[r2SCAN] Pt-Cu-Au compound PtCu2Au (Pmmm): plasma frequency = 6.46 eV, rms electron group velocity at E_F = 8.85 ×10⁵ m/s, ρ·λ = 10.8 ×10⁻¹⁶ Ω m², minimum plasma frequency = 6.24 eV, maximum plasma frequency = 6.74 eV, ρ_0λ along the best axis = 10.2 ×10⁻¹⁶ Ω m²
[r2SCAN+rVV10 and r2SCAN] La-Cu-Bi compound La3Cu3Bi4 (I-43d): effective LO phonon energy ħω_LO = 15 meV
[optPBE-vdW] BiCa2MgN (P4/mmm): lowest Γ-point phonon frequency excluding acoustic modes (imaginary reported as negative) = 80.12 1/cm
[r2SCAN] lithium neptunium sulfide (Li3NpS4) (P2/c): E_above_hull = 42 meV per atom, cohesion energy = 4.14 eV atom⁻¹, density = 4.24 g/cm3, formation energy with SOC = -1.542 eV atom⁻¹
[HSE06] cupric selenite (C2/m): calculated band gap E_g = 3.27 eV [measured: CuSeO3 (phase not stated): band gap = 3.9 eV]
[evGW0@r2SCAN] manganese metatitanate (Pnma) (remark: not the ground state): calculated band gap E_g = 2.81 eV
[r2SCAN with HSE06 band edges] fergusonite lanthanum orthoniobate, F atom occupying an O lattice site, 8f lattice site located at 0.15, 0.29, 0.66: unpaired-spin count for q = +1 = 0.00, unpaired-spin count for q = 0 = 1, unpaired-spin count for q = -1 = 0.00
[r2SCAN] magnesium indium aluminum sulfide (MgInAlS4) (Imma): dE_g/dP = 2.8 meV/GPa, calculated bandgap volume deformation potential α_V = -0.23 eV, calculated volume deformation potential of the minimum direct band gap = -0.23 eV, bulk modulus B = 83.2 GPa
[r2SCAN shifted to the HSE06 gap] lithium copper protactinium sulfide (Li2CuPa2S6) (C2/m): calculated excess of the optical onset over the energy gap = 0.02 eV, direct absorption onset at α = 10 μm⁻¹ = 1.41 eV, direct-transition absorption coefficient α(589 nm) = 5.0 per μm, photovoltaic efficiency limit of a 0.5 μm film from direct optical transitions = 32.4 %
[r2SCAN] K-Ba-Pb compound KBaPb4 (F-43m): plasma frequency = 6.31 eV, rms electron group velocity at E_F = 10.4 ×10⁵ m/s, ρ·λ = 13.3 ×10⁻¹⁶ Ω m²
[LDA] L12 Ni3Sn (Pm-3m), Na atom occupying a Sn lattice site, on 1 of 8 sublattice sites (remark: doubtful: it includes the strain energy of another functional's geometry): ΔE_sub = 3.19 eV
[derived from r2SCAN and from the RPA on formation and cohesion (on r2SCAN's orbitals)] Ag2HgSiTe4 (I-42m): formation energy difference (RPA − DFT) = 0.025 eV atom⁻¹
[r2SCAN] AuI4KO12 (P1): formation energy from the elements = -0.46 eV atom⁻¹
[r2SCAN] tetragonal spinel Cu2GeO4: B_0 = 108 GPa
[PET-MAD-S 1.6+D3(BJ) (machine-learned potential)] C4H6N4O3S2 (P-1), 4 GPa: atomic volume = 9.0 Å3/atom [measured: C4H6N4O3S2 (P-1) at ambient pressure: volume = 10.81 Å³/atom (100 K, diffraction)]
[r2SCAN] Zr3IrN (Cmcm): Fermi-level density of states g(E_F) in the presence of SOC = 0.47 per eV per atom, cohesive energy with SOC = 6.86 eV atom⁻¹
[r2SCAN+U] manganese protactinium tantalum oxide (Mn2PaTaO8) (Imm2): hole effective mass along [010] = 0.62 m₀, effective hole mass along the crystallographic c axis = 1.4 m₀, m*_h,a = 5.5 m₀
[r2SCAN] Fr-Au-Tl compound FrAuTl2 (Cmcm): minimum Au–Tl interatomic distance = 2.97 Å, minimum Fr–Au interatomic distance = 3.90 Å
[r2SCAN] Mg-Pd-In compound Mg3Pd4In4 (Immm): perceptual lightness L* = 87, CIE a* = 0.00, b* (CIELAB color) = 4, metric chroma C*_ab = 4
[PET-OMAD-S+D3(BJ) (machine-learned potential)] Ga2Se4Te (C2/m): atomic volume = 23.6 Å3/atom
[r2SCAN shifted to the HSE06 gap] sodium lithium zinc chloride (Na2LiZnCl5) (Cmc21): n (E ∥ a, λ = 589 nm) = 1.69, refractive index at 589 nm for light polarized along b = 1.69, refractive index for 589 nm light polarised parallel to the c-axis = 1.70
[r2SCAN+U] magnesium manganese tin oxide (Mg2MnSnO6) (R3): electron eff. mass (ab plane) = 2.7 m₀, electron effective mass m_e* along the c direction = 1.5 m₀
[r2SCAN shifted to the HSE06 gap] Sn2IF3 (C2221): n (E ∥ a, λ = 589 nm) = 2.31, refractive index at 589 nm for light polarized along b = 2.14, refractive index for 589 nm light polarised parallel to the c-axis = 2.30
[r2SCAN] Cd2O6TeTl2 (C2/m): Pugh ratio (K/G) = 2.97, longitudinal sound velocity = 3.75 km/s, shear sound velocity = 1.81 km/s, average sound velocity = 2.03 km/s, Debye temperature θ_D = 237 K, lower limit of lattice thermal conductivity = 0.63 W/(m K)